First-principles data

LaAuGe [P-6m2]
functional: r2SCAN meta-GGA
electric field gradient V$_{zz}$ at La: -3.20 ×10²¹ V/m²
asymmetry parameter η of the La EFG tensor: 0.00
La quadrupolar coupling magnitude: 15.9 MHz
position of the highest-frequency peak in the lanthanum NQR spectrum: 3.42 MHz
electric field gradient V$_{zz}$ at Ge: -5.61 ×10²¹ V/m²
asymmetry parameter η of the Ge EFG tensor: 0.00

W$_{3}$N [P6$_{3}$22, no. 182]
functional: PET-OMat-S (machine-learned potential)
lowest Γ-point phonon frequency excluding acoustic modes (imaginary reported as negative): 105.0 cm-1

FeV [Pm-3m]
functional: DFT-LDA
calculated energy gap: 0.0 eV

Mo$_{2}$Y$_{5}$O$_{12}$ [C2/m, no. 12]
functional: r2SCAN+U
elastic constant C$_{44}$: 60.1 GPa
elastic constant C$_{55}$: 84.0 GPa
elastic constant C$_{66}$: 62.6 GPa
elastic constant C$_{15}$: -2.6 GPa
elastic constant C$_{25}$: 4.8 GPa
elastic constant C$_{35}$: -4.0 GPa

alpha-SrCN2 [Pnma], (100) surface, ending in N over C
functional: r2SCAN meta-GGA
outward relaxation of surface N atoms relative to the slab center: -0.18 angstrom

RuFeTaGe [F$\bar{4}$3m, no. 216]
functional: r2SCAN meta-GGA
elastic constant C$_{11}$: 281 GPa
elastic constant C$_{12}$: 194 GPa
elastic constant C$_{44}$: 95.6 GPa

tetragonal HfO$_{2}$(100) grown on cubic In$_{2}$O$_{3}$(110)
functional: r2SCAN+rVV10
work per unit area to separate the interface into two free surfaces: 3.02 J/m2
closest atomic contact across the interface: 2.07 angstrom
interface dipole Δ: -0.07 eV

RhMgGe [I4/mmm, no. 139]
functional: r2SCAN meta-GGA
elastic constant C$_{11}$: 190 GPa
elastic constant C$_{12}$: 58.6 GPa
elastic constant C$_{13}$: 65.1 GPa
elastic constant C$_{33}$: 176 GPa
elastic constant C$_{44}$: 34.8 GPa
elastic constant C$_{66}$: 86.6 GPa

AuSrF$_{6}$ [C2/m, no. 12]
functional: r2SCAN shifted to the HSE06 gap
long-wavelength index of refraction: 1.84
ion-clamped dielectric constant: 3.37
index of refraction n for 589 nm light: 2.06
birefringence in the long-wavelength limit: 0.283
Δn(589 nm): 0.614
direct absorption edge (α = 1 μm⁻¹): 2.31 eV

MgS$_{0.875}$Te$_{0.125}$/Ge heterostructure, pseudomorphic on GaAs(110)
functional: HSE06 + spin-orbit coupling
remark: this method failed a lab check: barrier for electrons
conduction band offset of Ge with respect to MgS$_{0.875}$Te$_{0.125}$: -0.453 eV

As$_{2}$Te$_{2}$Se [R$\bar{3}$m, no. 166]
functional: r2SCAN+rVV10
valence-band separation E$_{v1}$ − E$_{v2}$: 0.41 eV

TiCoCuZn [F-43m]
functional: r2SCAN meta-GGA
electronic density of states at the Fermi level N(E$_{F}$): 0.48 per eV per atom

Ag$_{6}$AtCl$_{5}$ [C2/m, no. 12]
functional: r2SCAN shifted to the HSE06 gap
long-wavelength index of refraction: 2.21
ion-clamped dielectric constant: 4.86
index of refraction n for 589 nm light: 2.31
birefringence in the long-wavelength limit: 0.006
Δn(589 nm): 0.009
direct absorption edge (α = 1 μm⁻¹): 3.15 eV

Cd$_{3}$S$_{2}$Te [P6$_{3}$mc, no. 186]
functional: DFT (PBEsol)
calculated energy gap: 0.0 eV

ZrBaAs$_{2}$O$_{8}$ [C2/m, no. 12]
functional: DFT (PBEsol)
atomic volume: 16 Å3/atom

Ag$_{2}$ClI [P3m1, no. 156], +0.5% [11$\bar{2}$0] uniaxial strain
functional: DFT (PBEsol)
strain averaged over the two transverse directions: -0.217 %

GaLaSr [Pnma, no. 62]
functional: r2SCAN meta-GGA
calculated energy gap: 0.0 eV

ZnAl$_{2}$Se$_{4}$O$_{12}$ [Pc, no. 7]
functional: r2SCAN meta-GGA
3d orbital population per Zn atom (occupied states): 9.9
mean energy of the filled zinc 3d states measured from the valence band edge: -4.75 eV
3p orbital population per Al atom (occupied states): 0.8
mean energy of the filled aluminum 3p states measured from the valence band edge: -5.11 eV
4p orbital population per Se atom (occupied states): 2.1
mean energy of the filled selenium 4p states measured from the valence band edge: -5.08 eV

Co$_{2}$FeHf [R$\bar{3}$m, no. 166]
functional: HSE06 hybrid DFT
calculated energy gap: 0.0 eV

ZnCuZr [P6$_{3}$/mmc, no. 194]
functional: r2SCAN meta-GGA
NN Cu–Zn separation: 2.53 angstrom
closest Zr–Zr contact distance: 2.85 angstrom

C$_{8}$H$_{10}$N$_{4}$O$_{4}$S [P$\bar{1}$, no. 2]
functional: r2SCAN+rVV10
effective mass m$_{n}$* for electrons 7° away from the a axis: 1.9 m_0
electron effective mass at 8° from the b axis: 7.3 m_0

Mo$_{3}$Ta$_{4}$ [R$\bar{3}$m, no. 166], (0001) face, d$_{slab}$ = 6.5 Å
functional: optB88-vdW
remark: doubtful: it includes the strain energy of another functional's geometry
surface energy σ: 3.1 J/m2

MnScN2 [C2/m]
functional: r2SCAN meta-GGA
electric field gradient V$_{zz}$ at Mn: 1.00 ×10²¹ V/m²
asymmetry parameter η of the Mn EFG tensor: 0.38
Mn quadrupolar coupling magnitude: 7.96 MHz
position of the highest-frequency peak in the manganese NQR spectrum: 2.32 MHz
electric field gradient V$_{zz}$ at Sc: -1.63 ×10²¹ V/m²
asymmetry parameter η of the Sc EFG tensor: 0.59

amorphous germanium-arsenic-tellurium (29 at.% Ge, 12 at.% As and 59 at.% Te)
functional: r2SCAN with HSE06's shift
remark: a learned potential made the glass
real part of the refractive index at 1550 nm: 4.235

lanthanum aluminate [R$\bar{3}$c, no. 167], diffusion of interstitial Mg, rhombohedral, +2 charge state
functional: HSE06 hybrid DFT
remark: 2 of the search's elastic bands or relaxations gave no result, which could hide a lower path
barrier to long-range migration in three dimensions: 0.58 eV

Ti3O5 [Cc]
functional: r2SCAN+U
formation enthalpy: -3.2 eV/atom
experiment: Ti3O5 (C2/m): formation enthalpy -2459.4 kJ/mol (298 K)

C$_{15}$H$_{8}$FNO$_{2}$ [P$\bar{1}$, no. 2]
functional: HSE06 hybrid DFT
calculated energy gap: 3.2 eV

C$_{4}$H$_{3}$N$_{2}$O$_{3}$PZn [P2$_{1}$/c, no. 14]
functional: r2SCAN+rVV10
electron effective mass along the a axis: 10 m_0
effective mass of electrons along the crystallographic b axis: 34 m_0

C$_{10}$H$_{14}$B$_{2}$Cl$_{4}$N$_{2}$O$_{4}$Pt [P$\bar{1}$, no. 2]
functional: r2SCAN+rVV10
calculated smallest direct band-gap energy E$_{g}$,dir: 2.44 eV
calculated band-gap energy (incl. SOC): 2.14 eV

barium magnesium orthosilicate [P6$_{3}$, no. 173]
functional: r2SCAN meta-GGA
formation enthalpy: -3.2 eV/atom

IrNbSi [F$\bar{4}$3m, no. 216]
functional: r2SCAN meta-GGA
compression modulus: 217 GPa

orthorhombic perovskite barium titanate
functional: PET-OMat-S+D3(BJ) (machine-learned potential)
atomic volume: 13 Å3/atom
experiment: volume 12.85 Å³/atom (diffraction)